First-principles data

| formula | space group | system | functional | remark | volume [Å³/atom] | experiment |
|---|---|---|---|---|---|---|
| Hf4AgIn5 | P4/mmm | - | r2SCAN | - | 21.0 | - |
| Y2RuNi | P4/mmm, #123 | - | HSE12 | - | 19.3 | - |
| Ca4La8Te15 | R3m, #160 | nonmagnetic calculation | r2SCAN+rVV10 | - | 38.0 | - |
| DyNiGe2 | Immm, #71 | - | r2SCAN | - | 17.4 | volume 18.22 Å³/atom (293 K, diffraction) |
| Lu4PdGa12 | Im-3m, #229 | - | r2SCAN | - | 17.8 | - |
| SrPbSn2O6 | I-42m, #121 | biaxially strained by -1.5% in the (100) plane | PBEsol | - | 13.1 | - |
| HgCd3Te4 | I-42m, #121 | - | r2SCAN+rVV10 | - | 34.6 | - |
| Pb2CoZnO2Se2 | P3m1, #156 | - | r2SCAN | not the ground state | 20.6 | - |
| LuRuGa2 | P21/m | - | r2SCAN | - | 17.3 | - |
| ThSbTe | P4/nmm | - | r2SCAN+rVV10 | - | 29.8 | - |
| Ca2Tl8Pb | P4/mmm, #123 | - | r2SCAN | - | 29.9 | - |
| Rb2PaW3O12 | R-3m | - | r2SCAN | - | 16.3 | - |